Computed values

crystal  space group  system  theory  volume [Å³ per atom]  experiment
W3Ta2C5  P-6m2  -  r2SCAN-L  10.9  -
monoclinic LaVO4  -  -  SCAN  13.8  volume = 13.91 Å³/atom (diffraction)
Na2USnCl8  P2/m  -  r2SCAN+U  29.4  -
V2PtC  P63/mmc  -  r2SCAN  11.7  -
TaW2Mo  Immm  at 8 GPa  HISS  15.7  -
Y4Mg3Al  R-3m  -  r2SCAN  26.4  -
Sb3Br2F16  C2/c  -  r2SCAN+rVV10  16.0  volume = 17.82 Å³/atom (diffraction)
TaNbNi  Fddd  -  r2SCAN  15.5  -
K2AcRu2O7  I4/mmm  -  r2SCAN  14.0  -
Al3BP4  Amm2  -  r2SCAN+D3(BJ)  18.1  -
Ca3PuHf2N6  C2/m  -  r2SCAN  13.7  -
Y2Ni4AgGe3  P-4m2  -  r2SCAN  16.2  -
Tb6PuO12  R-3  -  r2SCAN  14.2  -
CeSeS  Immm  -  r2SCAN  25.2  -
La2B3Br  P-6m2  -  r2SCAN  19.0  -
IrAl3  P63/mmc  -  r2SCAN  15.3  -
Ti3SnO  Cmcm  -  r2SCAN  14.8  -
IrPt4Ag3  P3m1  -  PBEsol  15.4  -
Mn3Ni12Ge  P4/mmm  -  r2SCAN  11.2  -
Pd6CdGa  P-6m2  -  HSE06  15.4  -
Mn8Fe3N8  C2/m  -  r2SCAN  10.1  -
AlGeSe  R-3m  -  r2SCAN  25.0  -
LiAlS2  I-42d  -  HSE06  19.7  -
BeZnSn2As4  I-42m  -  PBEsol  23.4  -